{"formula": "CuAs2O4", "sg": "P42/mbc", "xc": "r²SCAN", "lattice vibrational entropy at 50 K [J/(mol K)]": 20.3, "lattice vibrational entropy at 100 K [J/(mol K)]": 53.2, "lattice vibrational entropy at 200 K [J/(mol K)]": 113.4, "lattice vibrational entropy at 298 K [J/(mol K)]": 162.4, "lattice vibrational entropy at 600 K [J/(mol K)]": 267.4, "lattice vibrational entropy at 1000 K [J/(mol K)]": 352.1}
{"formula": "BaFe2(P2O7)F2", "sg": "Pmmn", "xc": "r2SCAN+U", "lattice vibrational entropy at 50 K [J/(mol K)]": 21, "lattice vibrational entropy at 100 K [J/(mol K)]": 78, "lattice vibrational entropy at 200 K [J/(mol K)]": 192, "lattice vibrational entropy at 298 K [J/(mol K)]": 283, "lattice vibrational entropy at 600 K [J/(mol K)]": 482, "lattice vibrational entropy at 1000 K [J/(mol K)]": 647}
{"formula": "Na3NiH5", "sg": "Cmcm", "xc": "r²SCAN", "lattice vibrational entropy at 50 K [J/(mol K)]": 12.6, "lattice vibrational entropy at 100 K [J/(mol K)]": 50.4, "lattice vibrational entropy at 200 K [J/(mol K)]": 118.8, "lattice vibrational entropy at 298 K [J/(mol K)]": 171.0, "lattice vibrational entropy at 600 K [J/(mol K)]": 283.5, "lattice vibrational entropy at 1000 K [J/(mol K)]": 381.6}
{"formula": "Cs4Co3F10", "sg": "P-1", "xc": "r2SCAN+U", "lattice vibrational entropy at 50 K [J/(mol K)]": 85, "lattice vibrational entropy at 100 K [J/(mol K)]": 216, "lattice vibrational entropy at 200 K [J/(mol K)]": 423, "lattice vibrational entropy at 298 K [J/(mol K)]": 571, "lattice vibrational entropy at 600 K [J/(mol K)]": 853, "lattice vibrational entropy at 1000 K [J/(mol K)]": 1066}
{"formula": "LaInO3", "sg": "P21/m", "xc": "r²SCAN", "lattice vibrational entropy at 50 K [J/(mol K)]": 10.0, "lattice vibrational entropy at 100 K [J/(mol K)]": 34.0, "lattice vibrational entropy at 200 K [J/(mol K)]": 82.5, "lattice vibrational entropy at 298 K [J/(mol K)]": 120.5, "lattice vibrational entropy at 600 K [J/(mol K)]": 199.5, "lattice vibrational entropy at 1000 K [J/(mol K)]": 261.0}
{"formula": "MnIrS3", "sg": "R-3", "xc": "r²SCAN", "lattice vibrational entropy at 50 K [J/(mol K)]": 10.5, "lattice vibrational entropy at 100 K [J/(mol K)]": 37.0, "lattice vibrational entropy at 200 K [J/(mol K)]": 91.5, "lattice vibrational entropy at 298 K [J/(mol K)]": 133.5, "lattice vibrational entropy at 600 K [J/(mol K)]": 215.5, "lattice vibrational entropy at 1000 K [J/(mol K)]": 278.0}
{"formula": "Sr4MgSi2N6", "sg": "Fddd", "xc": "r²SCAN", "lattice vibrational entropy at 50 K [J/(mol K)]": 21, "lattice vibrational entropy at 100 K [J/(mol K)]": 75, "lattice vibrational entropy at 200 K [J/(mol K)]": 183, "lattice vibrational entropy at 298 K [J/(mol K)]": 272, "lattice vibrational entropy at 600 K [J/(mol K)]": 463, "lattice vibrational entropy at 1000 K [J/(mol K)]": 619}
{"formula": "cubic BaCl2", "xc": "r2SCAN+rVV10", "lattice vibrational entropy at 50 K [J/(mol K)]": 16.8, "lattice vibrational entropy at 100 K [J/(mol K)]": 47.7, "lattice vibrational entropy at 200 K [J/(mol K)]": 92.1, "lattice vibrational entropy at 298 K [J/(mol K)]": 120.3, "lattice vibrational entropy at 600 K [J/(mol K)]": 171.9, "lattice vibrational entropy at 1000 K [J/(mol K)]": 209.7, "lab value": "BaCl2 (Pnma): standard entropy 123.7 J/(mol K) (298.15 K, evaluated compilation)"}
{"formula": "RbVO2(IO3)2", "sg": "P-1", "xc": "r²SCAN", "lattice vibrational entropy at 50 K [J/(mol K)]": 42, "lattice vibrational entropy at 100 K [J/(mol K)]": 107, "lattice vibrational entropy at 200 K [J/(mol K)]": 216, "lattice vibrational entropy at 298 K [J/(mol K)]": 300, "lattice vibrational entropy at 600 K [J/(mol K)]": 478, "lattice vibrational entropy at 1000 K [J/(mol K)]": 623}
{"formula": "Nb2(PO4)3", "sg": "C2/c", "xc": "r²SCAN", "lattice vibrational entropy at 50 K [J/(mol K)]": 22, "lattice vibrational entropy at 100 K [J/(mol K)]": 73, "lattice vibrational entropy at 200 K [J/(mol K)]": 187, "lattice vibrational entropy at 298 K [J/(mol K)]": 284, "lattice vibrational entropy at 600 K [J/(mol K)]": 512, "lattice vibrational entropy at 1000 K [J/(mol K)]": 711}
{"formula": "CsXeF7", "sg": "P213", "xc": "r²SCAN", "lattice vibrational entropy at 50 K [J/(mol K)]": 57.6, "lattice vibrational entropy at 100 K [J/(mol K)]": 120.6, "lattice vibrational entropy at 200 K [J/(mol K)]": 217.8, "lattice vibrational entropy at 298 K [J/(mol K)]": 290.7, "lattice vibrational entropy at 600 K [J/(mol K)]": 434.7, "lattice vibrational entropy at 1000 K [J/(mol K)]": 547.2}
{"formula": "Mg2TeSe", "sg": "Cm", "xc": "r2SCAN+rVV10", "lattice vibrational entropy at 50 K [J/(mol K)]": 22.0, "lattice vibrational entropy at 100 K [J/(mol K)]": 53.6, "lattice vibrational entropy at 200 K [J/(mol K)]": 104.8, "lattice vibrational entropy at 298 K [J/(mol K)]": 140.4, "lattice vibrational entropy at 600 K [J/(mol K)]": 207.6, "lattice vibrational entropy at 1000 K [J/(mol K)]": 258.0}
{"formula": "Pd(NO3)2", "sg": "P21/c", "xc": "r2SCAN+rVV10", "lattice vibrational entropy at 50 K [J/(mol K)]": 15.3, "lattice vibrational entropy at 100 K [J/(mol K)]": 47.7, "lattice vibrational entropy at 200 K [J/(mol K)]": 107.1, "lattice vibrational entropy at 298 K [J/(mol K)]": 155.7, "lattice vibrational entropy at 600 K [J/(mol K)]": 268.2, "lattice vibrational entropy at 1000 K [J/(mol K)]": 368.1}
{"formula": "CsLuS2", "sg": "R-3m", "xc": "r2SCAN+rVV10", "lattice vibrational entropy at 50 K [J/(mol K)]": 22.4, "lattice vibrational entropy at 100 K [J/(mol K)]": 57.6, "lattice vibrational entropy at 200 K [J/(mol K)]": 112.0, "lattice vibrational entropy at 298 K [J/(mol K)]": 148.4, "lattice vibrational entropy at 600 K [J/(mol K)]": 216.0, "lattice vibrational entropy at 1000 K [J/(mol K)]": 266.4}
{"formula": "Co4Ga3Al", "sg": "P4/mmm", "xc": "r²SCAN", "lattice vibrational entropy at 50 K [J/(mol K)]": 8.8, "lattice vibrational entropy at 100 K [J/(mol K)]": 50.4, "lattice vibrational entropy at 200 K [J/(mol K)]": 142.4, "lattice vibrational entropy at 298 K [J/(mol K)]": 211.2, "lattice vibrational entropy at 600 K [J/(mol K)]": 343.2, "lattice vibrational entropy at 1000 K [J/(mol K)]": 444.0}
{"formula": "ThSe3", "sg": "P21/m", "xc": "r2SCAN+rVV10", "lattice vibrational entropy at 50 K [J/(mol K)]": 26.4, "lattice vibrational entropy at 100 K [J/(mol K)]": 67.2, "lattice vibrational entropy at 200 K [J/(mol K)]": 125.6, "lattice vibrational entropy at 298 K [J/(mol K)]": 162.8, "lattice vibrational entropy at 600 K [J/(mol K)]": 231.2, "lattice vibrational entropy at 1000 K [J/(mol K)]": 282.0}